Computed values

rev-vdW-DF2 gives monoclinic TeAsI in P2₁/m, monoclinic ((100) in-plane biaxial strain of +2.4%) (remark: doubtful) an average electron effective mass of 0.18 m_0. r2SCAN+rVV10 and r2SCAN predicts that monoclinic Sr₃SbAs in P2₁/c, monoclinic has an electron Fröhlich coupling constant of 0.744, a stabilisation energy of the electron polaron of 15 meV, a polaron mass for electrons of 0.25 m_0, a Fröhlich electron-phonon coupling parameter for holes of 2.24, a polaron binding energy E_p (holes) of 45 meV and an average longitudinal optical (LO) phonon energy of 19 meV. r2SCAN+D3(BJ) predicts that trigonal H₂Sb₂ZrO₆ in P3̄m1, trigonal has a directionally averaged hole effective mass (harmonic mean) of 2.409 m_0. DFT-r2SCAN predicts that orthorhombic ordered YIn₀.₂₅Ga₀.₇₅ in Pmm2, orthorhombic has a bulk modulus K of 69 GPa. DFT-r2SCAN gives monoclinic BaZr(AsO₄)₂ in C2/m, monoclinic a bulk modulus K of 52 GPa. TASK gives triclinic NbS₂F₂ in P1̄, triclinic (pressure: 4 GPa) a computed bandgap energy of 1.94 eV. DFT-r2SCAN predicts that Pd2AgAl8 in C2/m has an avg. Bader charge (Pd) of -3.05 e and an avg. Bader charge (Ag) of -1.54 e. DFT-r2SCAN predicts that M-erbium orthotantalate (at T = 600 K) has a phonon frequency below which 50% of the heat is carried of 70 1/cm and a phonon frequency below which 90% of the heat is carried of 384 1/cm. DFT-r2SCAN gives Si on Zr's site next to Ta on Zr's site in monoclinic ZrO2 in P21/c (remark: some electrons of Si_Zr–Ta_Zr(-2) may be the host's own) a (−/2−) charge transition level above the VBM of 4.25 eV. DFT-r2SCAN gives tetragonal YScAg₂ in P4/mmm, tetragonal a lightness in the CIE L*a*b* color space of 70, a CIELAB a* (+ red, − green) of 6, a b* coordinate in CIELAB colour space of 8 and a C* (CIELAB color) of 10. DFT-PBEsol gives HfZr4N in P-1 (remark: doubtful: it relaxed to a cell whose proportions differ from the given one's by over 8%; without LO-TO splitting) a highest-frequency Γ mode without LO–TO splitting of 531 1/cm. r2SCAN+rVV10 predicts that Sr4SiAs4 in P-43n has a bulk modulus K of 49 GPa. RPA+ on r2SCAN's orbitals gives Ruᵢ diffusion in zinc-blende ZnS (q=+2) (remark: If the spin changes on the way, to 2 unpaired electrons, the barrier in r2SCAN in the smaller cell could be as low as 1.80 eV; If the spin changes on the way, to 4 unpaired electrons, the barrier in r2SCAN could be as low as 1.71 eV; If the spin changes on the way, to 4 unpaired electrons, the barrier in HSE06 could be as low as 1.87 eV; this method missed its lab check) a migration energy E_m for 3D transport of 2.54 eV. As measured, Ag3AuSe2 (I4132) has a volume of 20.52 Å³/atom (diffraction). MACE-MPA-0 (machine-learned potential) predicts that rhombohedral Ag₃AuSe₂ in R3̄c, rhombohedral has a V/N of 22.7 Å3/atom. DFT-HSE06 gives a random alloy of CaV1.5Sc0.5O4 in P21/c a computed bandgap energy of 2.82 eV. r2SCAN+rVV10 gives the α-CdP₂(100)/tetragonal AlInP₂(112) [zincblende (110)] interface a W_sep of 1.03 J/m², a shortest interfacial contact distance of 2.50 Å and an interface dipole (ID) of -0.67 eV.